H₂V₂O₅ (C2/m); GAM; net magnetization: 0.22 μB/atom
RuCo₂Ni₂Al₅ (Cm); DFT-PBEsol (remark: doubtful: it relaxed to a cell whose proportions differ from the given one's by over 8%); net magnetization: 0.13 μB/atom
NbTeSe (R3m); r2SCAN+rVV10; net magnetization: 0.28 μB/atom
ordered MoIn₀.₅Ga₀.₅O₄ (Imm2); DFT (LDA); net magnetization: 0.12 μB/atom
YFe₂BSi(100) surface (I4mm), 7.4-Å-thick slab; DFT-r2SCAN; net magnetization: 0.81 μB/atom
seligmannite (PbCuAsS₃); DFT-r2SCAN; net magnetization: 0.00 μB/atom
PdGaF6 (P-1); DFT-r2SCAN; net magnetization: 0.00 μB/atom
Ir₂CoAl₄ (P4/mmm), at the lattice parameters of Cu₂CoAl₄; DFT-PBEsol; net magnetization: 0.04 μB/atom
ilmenite NiTiO₃ (R3̄); r2SCAN+U; net magnetization: 0.00 μB/atom [measured: saturation moment per atom = 0.446 μB (in a saturating field, 1.5 K, pulsed-field magnetisation)]
Eu₂Sn₂O₇ (Fd3̄m); DFT-r2SCAN; net magnetization: 1.09 μB/atom
LaBeSi2 (P-3m1); DFT-r2SCAN; net magnetization: 0.00 μB/atom
HfMn₂Ga₅ (I4/mmm), FM state; DFT-PBEsol; net magnetization: 0.56 μB/atom
FeNi₂MgN (P4/mmm); DFT-PBEsol; net magnetization: 0.22 μB/atom
W₂Mn₃Si (R3̄m); DFT-r2SCAN; net magnetization: 0.00 μB/atom
TiCo₄Ge₆(100) surface (I4̄2m), 9.1-Å-thick slab; DFT-r2SCAN; net magnetization: 0.28 μB/atom
KGdO₂ (R3̄m); DFT-HSE06; net magnetization: 0.00 μB/atom